{"formula": "Nb2MoNi", "sg": "P4/mmm", "xc": "MACE-MPA-0 (machine-learned potential)", "average volume per atom [Å3/atom]": 16}
{"formula": "ScTaIr2Sb2", "sg": "Pmn21", "xc": "r²SCAN", "average volume per atom [Å3/atom]": 20}
{"formula": "YbPdAl2", "sg": "Cmcm", "xc": "r²SCAN", "average volume per atom [Å3/atom]": 19}
{"formula": "Co2In2O7", "sg": "I41/amd", "xc": "r2SCAN+U", "average volume per atom [Å3/atom]": 10}
{"formula": "W3NiRh4", "sg": "I4/mmm", "xc": "r²SCAN", "average volume per atom [Å3/atom]": 14}
{"formula": "Tl3VSe2S2", "sg": "Fmm2", "xc": "r2SCAN+rVV10", "average volume per atom [Å3/atom]": 28}
{"formula": "C14 Laves phase KAu2", "sg": "P63/mmc", "xc": "r²SCAN", "average volume per atom [Å3/atom]": 23, "lab value": "volume 22.34 Å³/atom (diffraction)"}
{"formula": "Ag2P2O7", "sg": "C2/m", "xc": "MACE-MPA-0 (machine-learned potential)", "average volume per atom [Å3/atom]": 14}
{"formula": "BaNi3Ga2", "sg": "C2/m", "xc": "r²SCAN", "average volume per atom [Å3/atom]": 18}
{"formula": "UCu2P2O10", "sg": "C2/m", "xc": "r²SCAN", "average volume per atom [Å3/atom]": 13}
{"formula": "SrLi2Al3", "sg": "P6/mmm", "xc": "HSE", "average volume per atom [Å3/atom]": 20}
{"formula": "Ca2Pt4CuGa3", "sg": "P-4m2", "xc": "r²SCAN", "average volume per atom [Å3/atom]": 18}
{"formula": "Sn2Mo2CGe3", "sg": "Pmm2", "xc": "GGA-PBEsol", "average volume per atom [Å3/atom]": 20}
{"formula": "SrCa2Al", "sg": "P4/mmm", "xc": "GGA-PBEsol", "average volume per atom [Å3/atom]": 35}
{"formula": "MnP-type PdGe", "case": "(001)-plane biaxial strain: -3.6%", "xc": "r²SCAN", "average volume per atom [Å3/atom]": 16, "lab value": "unstrained PdGe (Pnma): volume 15.75 Å³/atom (diffraction)"}
{"formula": "Fr2MgZnI6", "sg": "P-3m1", "xc": "SCAN", "average volume per atom [Å3/atom]": 41}
{"formula": "mu-Ta6Ni7", "xc": "r²SCAN", "average volume per atom [Å3/atom]": 14}
{"formula": "MgFe2SnO6", "sg": "R3", "xc": "r2SCAN+U", "average volume per atom [Å3/atom]": 11}
{"formula": "MnFe2Al3", "sg": "P4/mmm", "xc": "GGA-PBEsol", "average volume per atom [Å3/atom]": 12}
{"formula": "YHf4Zn5", "sg": "P4/mmm", "xc": "r²SCAN", "average volume per atom [Å3/atom]": 18}
{"formula": "antifluorite Li2Se", "sg": "Fm-3m", "xc": "SCAN", "average volume per atom [Å3/atom]": 18, "lab value": "volume 18.05 Å³/atom (diffraction)"}
{"formula": "MgZr5Zn4", "sg": "P4/mmm", "xc": "GGA-PBEsol", "average volume per atom [Å3/atom]": 19}
{"formula": "CrIrAl2", "sg": "Fm-3m", "xc": "r²SCAN", "average volume per atom [Å3/atom]": 14}
{"formula": "HfTi4N5", "sg": "C2/m", "xc": "r²SCAN", "average volume per atom [Å3/atom]": 10}